formula; space group; system; method; volume [Å³/atom]; experiment
monoclinic Mg17Ta8N24; C2/m, monoclinic; -; DFT-PBEsol; 10.4; -
monoclinic RbSnInBr2Cl4; C2, monoclinic; -; HISS; 35.6; -
tetragonal V5RuFe4; P4/mmm, tetragonal; -; SevenNet-l3i5 (machine-learned potential); 12.3; -
orthorhombic Cs2AgF4; Cmce, orthorhombic; -; SCAN; 21.0; Cs2AgF4 (I4/mmm): volume = 21.27 Å³/atom (diffraction)
tetragonal Ca2PtGaN; P4/mmm, tetragonal; -; DFT (LDA); 18.0; -
orthorhombic Rh5Sn3; Pbam, orthorhombic; -; DFT (r2SCAN); 16.0; -
triclinic C6H12N2O8; P-1, triclinic; -; r2SCAN+D3(BJ)-ATM; 8.7; volume = 8.99 Å³/atom (120 K, diffraction)
tetragonal Ba2Ir2Ga5; P4/mmm, tetragonal; -; DFT (r2SCAN); 26.0; -
orthorhombic Zr2VN3; Immm, orthorhombic; -0.5% uniaxial strain along [100]; SevenNet-0 (machine-learned potential); 11.2; -
rhombohedral HgInPTe; R3m, rhombohedral; +1.5% biaxial strain in the (10-10) plane; PET-MAD-S 1.6 (machine-learned potential); 30.4; -
orthorhombic Ni(NO3)3; Ima2, orthorhombic; -; r2SCAN+U; 15.8; -
tetragonal Ca2CuO2Cl2; I4/mmm, tetragonal; -; r2SCAN+U; 16.1; volume = 15.99 Å³/atom (diffraction)
monoclinic TlV2Cl8; C2/m, monoclinic; -; r2SCAN+U+rVV10; 29.2; -
orthorhombic Mo3RuCN; Imm2, orthorhombic; +0.5% uniaxial strain along [100]; DFT (r2SCAN); 12.0; -
triclinic C8H8AgN3O3; P-1, triclinic; -; r2SCAN+rVV10; 9.6; volume = 10.18 Å³/atom (293 K, diffraction)
YBi2SbTe6; P21/m; -; r2SCAN+rVV10; 34.7; -
monoclinic Lu16Zr15O52(BO3)F; Pm, monoclinic; -; DFT (r2SCAN); 15.6; -
MoAs2; C2/m; -; DFT (r2SCAN); 17.0; MoAs2 (C2): volume = 16.77 Å³/atom (diffraction)
monoclinic TaPTe; C2/m, monoclinic; -; SG4; 19.0; -
hexagonal PtTe; P6_3/mmc, hexagonal; -; DFT-PBEsol; 21.4; volume = 19.93 Å³/atom (diffraction)
orthorhombic Y4Ga2O; Cmce, orthorhombic; no spin; DFT (r2SCAN); 23.1; -
monoclinic Mg3BiI3; Pm, monoclinic; -; DFT (LDA); 37.3; -
monoclinic Rb2UBr6; P2_1/c, monoclinic; -; r2SCAN+U; 38.9; -
NiAg3Al6; Pnnm; -; DFT (r2SCAN); 16.0; -
orthorhombic CsCa2TaO5; Immm, orthorhombic; -; MACE-MPA-0 (machine-learned potential); 15.5; -
tetragonal Ti4NbBi4; I4/m, tetragonal; -; DFT (r2SCAN); 23.4; -
trigonal BaYPuO6; P-31c, trigonal; -; DFT (r2SCAN); 17.6; -
orthorhombic Nb4Zn; Fmmm, orthorhombic; -; DFT-PBEsol; 16.8; -
cubic NbNiCo4; F-43m, cubic; -; r2SCAN+rVV10; 11.9; -
hexagonal MgMoN2; P6_3/mmc, hexagonal; -; hybrid DFT (HSE06); 9.5; volume = 9.68 Å³/atom (298 K, diffraction)
orthorhombic Ni2CuAl; Pmmm, orthorhombic; -; DFT-PBEsol; 11.2; -
rhombohedral ZrTe2; R-3m, rhombohedral; at 1.5 GPa; DFT (LDA); 28.6; -